[r²SCAN] thulium copper telluride TmCuTe2 (space group R-3m) (remark: 4f moments left out): net magnetic moment = 0.00 μB/atom
[r2SCAN+U] lanthanum iron tungsten oxide LaFeWO6 (space group Pc): distance to the next valence band of its spin = 0.00 eV
[r²SCAN] intermetallic Sc4ZrCu5 (space group P4/mmm) (remark: metallic, and in good metals electrons carry most of the heat): bulk over shear modulus = 2.37, longitudinal sound speed = 5.24 km/s, transverse sound speed = 2.72 km/s, mean sound speed = 3.05 km/s, Debye temperature = 353 K, minimum lattice thermal conductivity = 0.90 W/(m K)
[r²SCAN] La3Au2N (space group C2/c): plasma frequency = 1.95 eV, rms Fermi velocity = 2.52 ×10⁵ m/s, resistivity times mean free path = 36.3 ×10⁻¹⁶ Ω m², lowest plasma frequency = 1.76 eV, highest plasma frequency = 2.06 eV, resistivity times mean free path along best axis = 31.2 ×10⁻¹⁶ Ω m²
[r2SCAN+rVV10] Mg4GeSe6 (space group Cc): electron mass (along a) = 0.26 m_e, electron mass (along b) = 0.28 m_e, electron mass (normal to the ab plane) = 0.29 m_e
[r²SCAN] MnFeAl4 (space group P4/mmm), no spin: bulk modulus = 159 GPa
[r²SCAN] Sr5(PO4)3Cl (space group P63/m), at 300 K: lattice thermal conductivity (a) = 1.2 W/(m K), lattice thermal conductivity (b) = 1.2 W/(m K)
[r²SCAN] ZrTiO4 (space group P2/c): bulk modulus = 203 GPa; vs measured: ZrTiO4 (columbite-type (alpha-PbO2), disordered cations, Pbcn): bulk modulus = 144 GPa (ceramic, 300 K, high-pressure x-ray diffraction)
[r2SCAN+rVV10] barium manganese palladium antimonide Ba2MnPd3Sb4 (space group P-4m2): quadrupole coupling size (Mn) = 5.54 MHz, highest NQR line (Mn) = 1.66 MHz
[r²SCAN] intermetallic WMo14Al (space group P4/mmm): permittivity at 633 nm (ε1) = -4.3, permittivity at 633 nm (ε2) = 31
[r²SCAN] SmB3O6 (space group C2/c): mean on site force constant (Sm) = 213 N/m, mean on site force constant (B) = 593 N/m, mean on site force constant (O) = 396 N/m
[r²SCAN] Y3ZnGa2 (space group P-3m1): bulk modulus = 70 GPa
[LDA] cadmium scandium germanide Cd2ScGe (space group P4/mmm): density of states within about 0.2 eV of the Fermi level = 0.361 states/eV per atom, shear modulus (Hill average) = 40.76 GPa, Young's modulus (Hill average) = 105.6 GPa, elastic constant C11 = 144.5 GPa, elastic constant C12 = 77.12 GPa, elastic constant C13 = 57.14 GPa
[r²SCAN] MgCaSrTeO6 (space group Cm): density = 5.156 g/cm³, mean distance to the nearest neighbour = 2.035 Å, lattice constant a = 9.578 Å, lattice constant b = 5.549 Å, lattice constant c = 5.578 Å, β of the conventional cell = 125.3 °
[GGA-PBEsol] intermetallic VZnGa2 (space group I-4m2), under uniaxial strain of +1.2% in the [001] direction: density of states within about 0.2 eV of the Fermi level = 0.477 states/eV per atom, mean Fermi velocity = 3.764 10⁵ m/s, energy relative to the unstrained cell = 1.241 meV/atom, uniaxial stress, positive in tension = 2.450 GPa
[r2SCAN+rVV10] BaHgS2 (space group Pmc21): density = 6.01 g/cm³, energy above competing phases = -24 meV/atom, cohesive energy = 3.68 eV/atom; vs measured: density = 5.92 g/cm³ (measured density)
[r²SCAN] ZrPd (space group Cmcm): volume = 19.0 Å³/atom
[r2SCAN+rVV10 with HSE06 band edges] gallium selenide Ga7Se10 (space group R32), chlorine on the selenium site, 9d site (0.59, 0, 0), growth conditions most favorable to the defect (remark: further charges may be stable): formation energy with Fermi level in mid gap = 0.88 eV
[r²SCAN] strontium palladium arsenide SrPd2As (space group Pnma): formation energy = -0.82 eV/atom
[r²SCAN] Pb2ZrTiO6 (space group P4mm): elastic constant (C11) = 253 GPa, elastic constant (C12) = 75.3 GPa, elastic constant (C13) = 82.1 GPa, elastic constant (C33) = 97.2 GPa, elastic constant (C44) = 33.0 GPa, elastic constant (C66) = 73.9 GPa
[r2SCAN+U shifted to the HSE06 gap] francium radium chromium fluoride FrRa2Cr2F11 (space group I4/mmm): refractive index at long wavelengths = 1.52, electronic permittivity = 2.30, refractive index at 589 nm = 1.53, birefringence at long wavelengths = 0.007, birefringence at 589 nm = 0.007, Abbe number = 81
[r²SCAN] intermetallic CaAg8 (space group I4/mmm): states at the Fermi level per eV per atom of its element (Ca 3d) = 0.43, states at the Fermi level per eV per atom of its element (Ag 4d) = 0.044
[r2SCAN+rVV10 with HSE06 band edges] P63/mmc Nb2GaC(10-10) on F-43m CdTe(110) (remark: this method failed a lab check: a barrier's change between two metals on one substrate): electron barrier = 0.03 eV, hole barrier = 1.26 eV
[r2SCAN+rVV10] BaSiS3 (space group C2/c): rms displacement at 298 K (Ba, a) = 0.127 Å, rms displacement at 298 K (Ba, b) = 0.127 Å, rms displacement at 298 K (Ba, c) = 0.113 Å, rms displacement at 298 K (Si, a) = 0.110 Å, rms displacement at 298 K (Si, b) = 0.111 Å, rms displacement at 298 K (Si, c) = 0.101 Å